Computed values

According to r²SCAN+rVV10, HgH2F3 (space group P21/m) has an imaginary part of the interband dielectric function at 3 eV of 0.06 and an imaginary part of the interband dielectric function at 5 eV of 1.8.
According to r²SCAN, SrRh2As2 (space group I4/mmm) has a lattice constant a of 4.044 angstrom and a cell parameter along the c axis of 12.19 angstrom. As measured, SrRh2As2 (I4/mmm) has a = 4.112, c = 11.431 Å (single crystal, single-crystal X-ray diffraction).
At the r²SCAN level, the (01-13) surface of BeHfN2 (space group P3m1) (remark: may be polar) shows a specific surface energy of 1.8 J m-2.
According to r²SCAN, Ti3SiC (space group Pnma) has an unscreened intraband plasma energy of 3.42 eV, an unscreened plasma energy (minimum over polarisation directions) of 1.81 eV, a first (lowest) plasmon energy of 19.08 eV, a solar absorptance of an opaque sample of 48 %, a visible light transmission (VLT) through a 10 nm film of 27 % and a hyperbolic bandwidth of 0.00 eV.
According to r²SCAN, V6Cr5Fe (space group Immm) has a mean atoms-in-molecules (AIM) charge on V of 0.52 e, a mean atoms-in-molecules (AIM) charge on Cr of -0.41 e and a mean atoms-in-molecules (AIM) charge on Fe of -1.09 e.
At the r²SCAN level, Zr2CN (space group R-3m) shows a resistivity–mean free path product along the worst axis of 11.0 ×10⁻¹⁶ Ω m².
At the r²SCAN+U level, Co4B6O13 (space group I-43m) shows a mean atoms-in-molecules (AIM) charge on Co of 1.39 e, a mean atoms-in-molecules (AIM) charge on B of 2.44 e and a mean atoms-in-molecules (AIM) charge on O of -1.56 e.
At the GGA-PBEsol level, Fe2PtCoNi4 (space group P4/mmm) shows a longitudinal wave speed c_L in a polycrystal of 5.768 km s⁻¹, a transverse sound velocity v_t of the polycrystalline aggregate of 3.106 km s⁻¹ and a Debye temperature (elastic) of 460.1 K.
At the r²SCAN+rVV10 level, C11H12N4O3S (space group P-1) shows a second-order elastic constant C44 of 6.8 GPa, a second-order elastic constant C55 of 9.1 GPa, a second-order elastic constant C66 of 8.4 GPa, a second-order elastic constant C14 of 0.8 GPa, a second-order elastic constant C15 of 5.4 GPa and a second-order elastic constant C16 of 4.0 GPa.
At the r²SCAN level, BiTeO4 (space group Cc) (remark: signs depend on the cell's orientation) shows a piezoelectric modulus d31 of 12.0 pC/N, a piezoelectric modulus d32 of 9.0 pC/N, a piezoelectric modulus d33 of -25.2 pC/N and a piezoelectric modulus d35 of -11.0 pC/N.
At the r²SCAN level, ScMgNiGa2Al10 (space group P4mm) shows a modulus of rigidity (G) of 58 GPa and an E-modulus of 143 GPa.
According to r²SCAN, Sc4In (space group I4/m) has a σ_abs/V for a small spherical nanoparticle in water at λ = 400–700 nm of 22 μm²/μm³ and a σ_abs/V for a small spherical nanoparticle in water at λ = 700–1350 nm of 5.2 μm²/μm³.